First-principles data

SrCaPtAu [Amm2] by DFT (r2SCAN) => N(E_F) with SOC 0.39 per eV per atom
PuBaCl4 [C2/c] by r2SCAN+rVV10 => ΔE_hull 6 meV per atom, atomisation energy per atom 4.55 eV atom⁻¹, D_calc 5.06 g/cm3, spin-orbit-corrected formation energy per atom -2.637 eV atom⁻¹
ZnGePAs [R3m] by hybrid DFT (HSE06) => density of electronic states g(E) within roughly 0.2 eV on either side of the Fermi level 0.012 states/eV per atom
ULi3S4 [P2/c] by DFT (r2SCAN) => electron effective mass along [001] 19 m₀
orthorhombic BaI2(001) grown on hexagonal WSe2(0001) by r2SCAN+rVV10 => work of separation 0.242 J m-2, shortest interatomic distance across the interface 3.48 Å, interface dipole potential step ΔV 0.322 eV
AgPd4Mg [Cmmm] by DFT (r2SCAN) => Bader partial charge averaged over Mg sites 1.61 e, Bader partial charge averaged over Pd sites -0.34 e, Bader partial charge averaged over Ag sites -0.25 e
Pt2Ni3Mn2 [C2/m] by DFT (r2SCAN) => elastic stiffness constant C46 -2.3 GPa
ZrHfS2Te2 [C2/m], 2D sheet, 2 layers by r2SCAN+D3(BJ) => energy of cleavage 0.33 J m-2
Y2O4 [C2/m] by hybrid DFT (HSE06) => computed E_g^dir 5.91 eV
YBO2Se [Cmc21], Mg substitutional on Y (Mg_Y) by r2SCAN with HSE06 band edges (remark: further charges may be stable) => number of unpaired electrons in the 0 charge state 1, number of unpaired electrons in the -1 charge state 0.00
Hf4Ir4Bi3Sb [P-43m] by r2SCANh => HfIrSb–HfIrBi mixing energy (F-43m endmembers as reference) 1.259 meV per atom
Fe8SiO12 [P21/m] by r2SCAN+U => V_zz(Si) 0.74 ×10²¹ V/m², electric field gradient asymmetry η at the silicon nucleus 0.07
monoclinic aluminum niobate, native O interstitial (O_i) by r2SCAN with HSE06 band edges (remark: further charges may be stable) => ZPL (h⁺ capture at q = -2) 2.88 eV, relaxation energy for hole capture in charge state -2 1.29 eV, mean phonon energy ħω for hole capture at q = -2 49 meV, lower bound on the Huang–Rhys factor S for hole capture in charge state -2 26.2, classical barrier for nonradiative hole capture in charge state -2 0.49 eV, luminescence peak if a centre of charge -2 captures a hole radiatively 1.59 eV
Pt2ZrY [P21/m] by DFT (r2SCAN) => R(450 nm) 47 %, R(550 nm) 46 %, R(633 nm) 41 %, R(650 nm) 42 %
NiIr2Ba [R3m] by hybrid DFT (HSE06) (remark: without LO-TO splitting) => highest phonon wavenumber at q = 0 (without LO–TO splitting) 235 1/cm
ErO2H2Cl [P21/m], electron transport by hybrid DFT (HSE06) => absolute Seebeck coefficient S(T = 900 K) at doping level N = 1e+18 cm⁻³ -644 uV/K, absolute Seebeck coefficient S(T = 900 K) at doping level N = 1e+19 cm⁻³ -447 uV/K, absolute Seebeck coefficient S(T = 900 K) at doping level N = 1e+20 cm⁻³ -255 uV/K, absolute Seebeck coefficient S(T = 900 K) at doping level N = 1e+21 cm⁻³ -100 uV/K
C12H16CaK2N12O16 [C2/m], O vacancy (V_O), site 4h at 0 0.39 0.5, in equilibrium with the phases into which the crystal would decompose by r2SCAN+rVV10 with HSE06 band edges (remark: further charges may be stable) => defect formation energy of the +2 charge state for E_F at the valence band edge -0.61 eV, defect formation energy of the +1 charge state for E_F at the valence band edge 0.55 eV, defect formation energy of the 0 charge state for E_F at the valence band edge 2.03 eV, defect formation energy of the -1 charge state for E_F at the valence band edge 7.62 eV
La2Zr3Si4 [P21/c] by DFT (r2SCAN) => average Bader volume per La atom 22.3 Å^3, average Bader volume per Zr atom 16.7 Å^3, average Bader volume per Si atom 25.3 Å^3
B4P3As [R3m] by DFT (r2SCAN) => volume 12.2 Å^3/atom
lead titanate [P2/c] by DFT (r2SCAN) => elastic stiffness constant C11 93.2 GPa, elastic stiffness constant C12 40.7 GPa, elastic stiffness constant C13 40.5 GPa, elastic stiffness constant C22 55.0 GPa, elastic stiffness constant C23 18.5 GPa, elastic stiffness constant C33 125 GPa
NbHf3N [Pm-3m] by RPA@r2SCAN => E_f -0.70 eV atom⁻¹
Aem2 Ta3S2(010) on P-43m Cu3NbS4(110) by r2SCAN+rVV10 with HSE06 band edges (remark: this method failed a lab check: a barrier's change between two metals on one substrate) => electron barrier height 1.73 eV, hole barrier height 0.84 eV
BiSc4N3 [P63/mmc] by DFT (r2SCAN) => V_zz(Bi) -60.3 ×10²¹ V/m², electric field gradient asymmetry η at the bismuth nucleus 0.00, absolute value of the nuclear quadrupole coupling constant of bismuth 615 MHz, highest zero-field quadrupole resonance frequency of the Bi nuclei 103 MHz
lanthanum fluoride selenide [Pnma], at 300 K by r2SCAN+rVV10 => median v_g (heat carriers, lowest-κ direction) 1.4 km s⁻¹, median relaxation time τ of the heat carriers in the most thermally resistive direction 15 ps
Li4AuI2Cl [P2/m] by DFT (r2SCAN) => harmonic mean of the directional hole effective masses 0.435 m₀
tetragonal SrAu2O4(100) grown on wurtz-stannite Cu2HgSiS4(110) by r2SCAN+rVV10 with HSE06 band edges => valence band offset E_v(SrAu2O4) − E_v(Cu2HgSiS4) -1.07 eV, conduction band offset E_c(SrAu2O4) − E_c(Cu2HgSiS4) 0.42 eV
ilmenite-type zinc metatitanate, +1% uniaxial strain along [0001] by HSE06+BSE => electron–hole binding energy of the lowest direct excitonic state 0.419 eV, energy of the first bright exciton 4.452 eV, n_BSE(589 nm) 2.392
SbSiTe3 [R-3] by GW (G0W0 from r2SCAN) => computed E_g^dir 1.02 eV, quasiparticle renormalization factor Z at the VBM 0.76, CBM quasiparticle weight Z 0.77, computed SOC-corrected band gap 0.79 eV, computed lowest direct bandgap including spin-orbit interaction 0.79 eV; vs experiment: band gap 0.6 eV (powder, optical absorption edge)
NpTl2LiSe4 [P2/m] by r2SCAN+rVV10 => electron mass 19° off the [10−1] direction 0.80 m₀, effective mass of electrons along the crystallographic b axis 1.3 m₀, electron mass 10° off the [101] direction 4.1 m₀
Ga7S10 [R32], electron transport by r2SCAN with spin–orbit coupling => peak thermoelectric power factor per relaxation time at room temperature 12 ×10¹⁰ W/(m K² s), peak thermoelectric power factor per relaxation time at 600 K 18 ×10¹⁰ W/(m K² s), peak thermoelectric power factor per relaxation time at 900 K 20 ×10¹⁰ W/(m K² s)
HfRhAg3O5 [C2/m], no spin by DFT (r2SCAN) => computed energy band gap 1.41 eV
SnZrSe4 [Imm2], at 600 K by r2SCAN+rVV10 => median v_g (heat carriers, lowest-κ direction) 1.3 km s⁻¹, median relaxation time τ of the heat carriers in the most thermally resistive direction 18 ps